Benchmark for theta-CuAl2 (I4/mcm)

### Formation energy
| source | value | notes |
|---|---|---|
| experiment | -9.75 kcal/mol, or -0.141 eV/atom | formation enthalpy, 298 K |
| vdW-DF-C09 | -0.162 eV/atom | calculated |
| MACE-MPA-0 (machine-learned potential) | -0.155 eV/atom | calculated |
| DFT (LDA) | -0.193 eV/atom | calculated |
| B3LYP | -0.171 eV/atom | calculated |
| DFT-HSE06 | -0.149 eV/atom | calculated |
| PET-OMAD-S (machine-learned potential) | -0.17 eV/atom | calculated |
| DFT-PBE | -0.163 eV/atom | calculated |
| PET-OMat-S (machine-learned potential) | -0.141 eV/atom | calculated |
| DFT-PBEsol | -0.176 eV/atom | calculated |
| the RPA on formation and cohesion (on r2SCAN's orbitals) | -0.15 eV/atom | calculated |
| PBE0 | -0.158 eV/atom | calculated |
| DFT-r2SCAN | -0.16 eV/atom | calculated |
| TM | -0.137 eV/atom | calculated |
| optB88-vdW | -0.167 eV/atom | calculated |

### Lattice constant c
| source | value | notes |
|---|---|---|
| experiment | 4.874 Å | θ (tetragonal) |
| experiment | 4.872 Å | CuAl2 type (tI12) |
| B3LYP | 4.817 Å | calculated |
| DFT-r2SCAN | 4.813 Å | calculated |
| PBE0 | 4.763 Å | calculated |
| revPBE | 4.911 Å | calculated |
| DFT (LDA) | 4.781 Å | calculated |
| DFT-PBE | 4.885 Å | calculated |
| LAK | 4.795 Å | calculated |
| rev-vdW-DF2 | 4.824 Å | calculated |
| HSEsol | 4.73 Å | calculated |
| DFT-HSE06 | 4.764 Å | calculated |
| DFT-PBEsol | 4.832 Å | calculated |
| r2SCAN0 | 4.732 Å | calculated |
| vdW-DF2 | 4.952 Å | calculated |
| r2SCAN+rVV10 | 4.793 Å | calculated |

### Lattice constant a
| source | value | notes |
|---|---|---|
| experiment | 6.052 Å | tetragonal |
| experiment | 6.066 Å | θ (tetragonal) |
| experiment | 6.067 Å | θ |
| experiment | 6.07 Å | khatyrkite, X-ray diffraction |
| r2SCAN+rVV10 | 5.986 Å | calculated |
| DFT-PBE | 6.055 Å | calculated |
| optB86b-vdW | 6.06 Å | calculated |
| DFT-HSE06 | 6.09 Å | calculated |
| LAK | 6.053 Å | calculated |
| PBE0 | 6.083 Å | calculated |
| RPBE | 6.1 Å | calculated |
| r2SCANh | 6.036 Å | calculated |
| DFT-r2SCAN | 5.992 Å | calculated |
| r2SCAN0 | 6.038 Å | calculated |
| DFT (LDA) | 5.948 Å | calculated |
| r2SCAN+D3 | 5.959 Å | calculated |
| DFT-PBEsol | 5.996 Å | calculated |
| MS2 | 6.019 Å | calculated |

### Band gap
| source | value | notes |
|---|---|---|
| experiment | 0 eV | Al2Cu type, a metal, no gap |
| revTPSS | 0.00 eV | calculated |
| DFT-r2SCAN | 0.00 eV | calculated |
| WC | 0.00 eV | calculated |
| rVV10 | 0.00 eV | calculated |
| PBE+D3(BJ) | 0.00 eV | calculated |
| TM | 0.00 eV | calculated |
| PBEsol+D3(BJ) | 0.00 eV | calculated |
| DFT-PBE | 0.00 eV | calculated |
| DFT (LDA) | 0.00 eV | calculated |
| vdW-DF | 0.00 eV | calculated |
| vdW-DF-cx | 0.00 eV | calculated |
| r2SCAN+D4 | 0.00 eV | calculated |
| r2SCAN+rVV10 | 0.00 eV | calculated |
| DFT-HSE06 | 0.00 eV | calculated |

### Volume
| source | value | notes |
|---|---|---|
| experiment | 14.96 Å³/atom | diffraction |
| revPBE | 15.17 Å³/atom | calculated |
| DFT-PBEsol | 14.48 Å³/atom | calculated |
| PET-MAD-S 1.6 (machine-learned potential) | 14.49 Å³/atom | calculated |
| PBE0 | 14.69 Å³/atom | calculated |
| vdW-DF | 15.77 Å³/atom | calculated |
| DFT-r2SCAN | 14.4 Å³/atom | calculated |
| DFT-PBE | 14.91 Å³/atom | calculated |
| r2SCAN0 | 14.38 Å³/atom | calculated |
| DFT (LDA) | 14.04 Å³/atom | calculated |
| PET-OMAD-S (machine-learned potential) | 14.46 Å³/atom | calculated |
| DFT-HSE06 | 14.76 Å³/atom | calculated |
| vdW-DF3-opt2 | 14.73 Å³/atom | calculated |
| SCAN | 14.24 Å³/atom | calculated |
| PBE+D3 | 14.26 Å³/atom | calculated |

### Density
| source | value | notes |
|---|---|---|
| experiment | 4.36 g/cm³ | θ |
| experiment | 4.35 g/cm³ | - |
| experiment | 4.27 g/cm³ | θ |
| DFT (LDA) | 4.63 g/cm³ | calculated |
| DFT-PBEsol | 4.492 g/cm³ | calculated |
| DFT-PBE | 4.36 g/cm³ | calculated |
| DFT-r2SCAN | 4.52 g/cm³ | calculated |
| r2SCAN+rVV10 | 4.54 g/cm³ | calculated |
| revTPSS | 4.51 g/cm³ | calculated |

### Heat capacity at 300 K
| source | value | notes |
|---|---|---|
| experiment | 73.56 J/(mol K) | heat capacity, 290 to 373 K, mean over 17-100 C |
| DFT-r2SCAN | 70.5 J/(K mol CuAl2) | calculated |
| DFT-PBEsol | 70.92 J/(K mol CuAl2) | calculated |
| PET-OMAD-S (machine-learned potential) | 71.43 J/(K mol CuAl2) | calculated |

### Debye temperature
| source | value | notes |
|---|---|---|
| experiment | 402 K | single crystal, from elastic constants, pulse-echo-overlap elastic constants at 4.2 K |
| DFT-PBEsol | 425.5 K | calculated |
| DFT-r2SCAN | 427.4 K | calculated |
| PET-OMAD-S (machine-learned potential) | 384.7 K | calculated |
| EAM (force field) | 481.5 K | calculated |

### Superconducting temperature
| source | value | notes |
|---|---|---|
| experiment | 1.02 K | Al2Cu type |
| experiment | 1 K | - |
| isotropic Eliashberg theory in PBEsol | 0.2 K | calculated |
| r2SCAN, by Allen and Dynes formula | 0.53 K | calculated |
| r2SCAN, by McMillan's formula | 0.52 K | calculated |
| DFT-r2SCAN | 0.43 K | calculated |
| anisotropic Eliashberg theory in PBEsol | 0.3 K | calculated |

### Young's modulus
| source | value | notes |
|---|---|---|
| experiment | 110 GPa | - |
| rVV10 | 98.2 GPa | calculated |
| r2SCAN+D3 | 124 GPa | calculated |
| DFT (LDA) | 121 GPa | calculated |
| DFT-HSE06 | 94.3 GPa | calculated |
| r2SCAN+rVV10 | 119 GPa | calculated |
| DFT-PBEsol | 115 GPa | calculated |
| revPBE | 98.4 GPa | calculated |
| RPBE | 96.8 GPa | calculated |
| EAM (force field) | 146.1 GPa | calculated |
| DFT-r2SCAN | 116 GPa | calculated |
| DFT-PBE | 103 GPa | calculated |
| SCAN | 144 GPa | calculated |
| optB86b-vdW | 106 GPa | calculated |
| rev-vdW-DF2 | 104 GPa | calculated |